DFT results

cubic RbOs$_{2}$O$_{6}$ (Fd$\bar{3}$m, no. 227)
functional: r²SCAN
enthalpy of formation: -1.35 eV/atom

Pnma LaYO3(100) on Pbcn Rh2S3(001)
functional: r2SCAN+rVV10
W$_{sep}$: 1.61 J/m^2
closest atomic contact across the interface: 2.13 Å
dipole potential step across the interface: -2.10 eV

monoclinic AgHg$_{2}$Br$_{6}$ (C2/c, no. 15)
functional: r2SCAN+rVV10
abs(m$_{spin}$) on Ag (SOC): 0.26 μB

rhombohedral CrVS$_{3}$ (R$\bar{3}$, no. 148)
functional: HSE
calculated bandgap energy: 1.52 eV

orthorhombic ScMgZnAl (Pmmm, no. 47)
functional: r²SCAN
Fermi-level DOS projected onto Sc 3d orbitals (per eV per Sc atom): 0.70
Fermi-level DOS projected onto Zn 3d orbitals (per eV per Zn atom): 0.010
Fermi-level DOS projected onto Al 3p orbitals (per eV per Al atom): 0.28

rhombohedral Hf$_{2}$FeCo$_{3}$ (R$\bar{3}$m, no. 166)
functional: r²SCAN
Bader volume averaged over Hf sites: 13.8 Å3
Bader volume averaged over Fe sites: 13.3 Å3
Bader volume averaged over Co sites: 14.1 Å3

orthorhombic Ba$_{4}$SeTe$_{3}$ (Pmmm, no. 47)
functional: HSE
enthalpy of formation: -2.10 eV/atom

TiGe$_{2}$(111)/BaO(100) stack
functional: r2SCAN+rVV10 with HSE06 band edges
remark: this method failed a lab check: a barrier's change between two metals on one substrate
n-type barrier height: 0.970 eV
p-type barrier height: 2.26 eV

cubic PtIn$_{6}$Ge$_{2}$O$_{9}$ (Fm$\bar{3}$m, no. 225), Eu substituting for In
functional: r2SCAN with HSE06 band edges
zero-phonon line for hole capture in charge state 0: 1.66 eV
E$_{rel}$ (h⁺ capture at q = 0): 0.41 eV
mean energy of the phonons coupled to hole capture by a centre of charge 0: 53 meV
E$_{em}$ (radiative h⁺ capture, initial charge 0): 1.25 eV

orthorhombic Ru$_{2}$Rh$_{4}$CoCu (C222, no. 21)
functional: PBEsol+DMFT
largest lasting magnetic moment of any d shell in the paramagnetic regime: 0.775 μB
largest unscreened (instantaneous) d-shell local moment: 1.689 μB
quasiparticle mass renormalization: 1.479

Mg3Rh2PtIn3 (P-62m)
functional: r²SCAN
average Bader charge of Mg: 1.58 e
average Bader charge of Rh: -1.31 e
average Bader charge of Pt: -2.30 e
average Bader charge of In: 0.06 e

FeCo$_{4}$Ge, slab model of the (100) surface, roughly 15 angstroms thick, using the ordered phase's crystallographic axes
functional: HSE
mean density of states in a window of roughly ±0.2 eV centred on E$_{F}$: 0.213 states/eV per atom
spin polarization near the Fermi level: 1.58 %
largest atomic spin magnetic moment: 3.192 μB

Li8ThO6 (R-3)
functional: r²SCAN
energy separation ΔE to the next valence band: 0.13 eV

trigonal Ca$_{4}$Mg$_{3}$In$_{2}$ (P$\bar{3}$m1, no. 164)
functional: r²SCAN
maximum ρλ over the transport axes: 25.2 ×10⁻¹⁶ Ω m²

SrMoO$_{4}$(101) on an Ag$_{2}$BaS$_{2}$(10$\bar{1}$1) substrate
functional: r2SCAN+rVV10
W$_{sep}$: 0.56 J/m^2
closest atomic contact across the interface: 2.54 Å
dipole potential step across the interface: -0.86 eV

tetragonal Sr$_{2}$Pt$_{4}$SnAs$_{3}$ (P$\bar{4}$m2, no. 115)
functional: r²SCAN
g(E$_{F}$): 0.60 per eV per atom

tetragonal MgHf$_{2}$Pd$_{9}$ (P4/mmm, no. 123), neutral vacancy on the Pd sublattice (site 3 of 4), 24-atom host supercell, chemical potentials taken from the elemental phases
functional: MACE-MPA-0 (machine-learned potential)
E$_{f}$: 2.19 eV

monoclinic La$_{4}$Mg$_{3}$Ni$_{2}$ (P2/m, no. 10)
functional: r2SCAN+DMFT at 600 K with a fixed double counting, paramagnetic
charge gap of the paramagnetic DMFT solution: 0.0 eV
DMFT mass renormalization: 1.03
Sommerfeld parameter γ per f.u. in dynamical mean-field theory (DMFT): 18.1 mJ/(mol K²)
largest equal-time local moment along one axis in DMFT: 0.98 μB
largest long-lived local moment of the paramagnet along a single axis from dynamical mean-field theory: 0.04 μB

monoclinic Tl$_{5}$BiS$_{4}$ (C2/m, no. 12)
functional: r2SCAN+rVV10
Bader volume averaged over Tl sites: 30.6 Å3
Bader volume averaged over Bi sites: 21.8 Å3
Bader volume averaged over S sites: 27.4 Å3

B2 LaMg
functional: vdW-DF-cx
lattice parameter a: 3.922 Å
experiment: a = 3.96 Å (diffraction)

rhombohedral Co$_{3}$Ga$_{4}$(0001) slab (R$\bar{3}$m, no. 166)
functional: r²SCAN
chlorine adsorption energy calculated with the r²SCAN functional: -1.281 eV

orthorhombic Ba$_{2}$AlSi(001) slab (Amm2, no. 38)
functional: r²SCAN
adsorption energy of intact NH$_{3}$ (r²SCAN): -0.54 eV

cubic GdCu$_{6}$O$_{8}$I (Fm$\bar{3}$m, no. 225), temperature: 300, mass of: I, mass: 260.0
functional: Boltzmann equation in r2SCAN+U, with I's mass set to 260
remark: without scattering by electrons or spins; metallic, and in good metals electrons carry most of the heat; the lattice part leaves out scattering by electrons, so may be too high
directionally averaged κ$_{L}$ at room temperature from the r2SCAN+U phonon BTE with one element's mass altered: 9.44 W/m·K
lattice thermal conductivity along the most conductive direction at room temperature from the Boltzmann transport equation (r2SCAN+U, atomic mass of one element changed): 9.44 W/m·K
smallest principal value of the lattice thermal conductivity tensor at room temperature from the Boltzmann transport equation with r²SCAN+U and a modified mass for one element: 9.44 W/m·K
r²SCAN+U Boltzmann-transport phonon thermal conductivity anisotropy factor (maximum/minimum) at room temperature with one element's atomic mass altered: 1.00
directionally averaged lattice thermal conductivity of the isotopically pure crystal at room temperature from the Boltzmann transport equation using r²SCAN+U, with an altered atomic mass for one element: 9.60 W/m·K
a-axis phonon thermal conductivity κ$_{ph}$ at room temperature (Boltzmann transport, r2SCAN with Hubbard U, one element's mass artificially changed): 9.44 W/m·K

orthorhombic CoNi$_{5}$ (Amm2, no. 38)
functional: r²SCAN
average Bader charge of Co: 0.19 e
average Bader charge of Ni: -0.04 e

ullmannite-type PdSbS (P2$_{1}$3, no. 198)
functional: r²SCAN
electron–phonon mass-enhancement parameter λ: 0.28
percentage of the electron-phonon coupling constant λ from the three lowest branches: 11 %
superconducting transition temperature: 0.00 K
T$_{c}$^aniso: 0.00 K
Sommerfeld constant γ including the electron-phonon factor (1 + λ): 3.0 mJ/(K² mol of formula units)
total density of states at E$_{F}$ (spin up + spin down): 0.33 per eV per atom

PdAgAuAl (P4mm)
functional: r²SCAN
bulk elastic modulus: 137 GPa

monoclinic CuCrZrS$_{4}$ (P2/m, no. 10)
functional: r2SCAN shifted to the HSE06 gap
calculated absorption threshold measured from the band-gap energy: 0.00 eV
absorption threshold for vertical transitions at α = 10 μm⁻¹: 1.53 eV
absorption coefficient at 589 nm from direct transitions: 27 per μm
ideal solar cell efficiency for a 0.5 μm thick absorber with direct absorption only: 24.9 %

tetragonal Ir$_{6}$CoSi$_{7}$ (P4/mmm, no. 123)
functional: GGA-PBEsol
mean atomic volume: 12.7 Å³/atom

monoclinic wolframite ScNbO$_{4}$
functional: r2SCAN's bands and phonons, by Fröhlich's formula
larger of the electron and hole Fröhlich coupling constants, using r2SCAN phonons: 3.5

Ti3TaGa2N2 (P3m1), Mn substituting for Ti (site 2 of 3), 1 in 12
functional: HISS
remark: doubtful: the cell isn't fully relaxed
mean density of states in a window of roughly ±0.4 eV centred on E$_{F}$: 0.290 states/eV per atom
spin polarization near the Fermi level: -10.31 %
cell spin magnetic moment: 2.675 μB
largest atomic spin magnetic moment: 4.046 μB

tetragonal Sc$_{2}$RhIr (P4/mmm, no. 123)
functional: GGA-PBEsol
net magnetization: 0.00 Bohr magnetons per atom

TaMn4Ru (F-43m)
functional: GGA-PBEsol
bulk elastic modulus: 301 GPa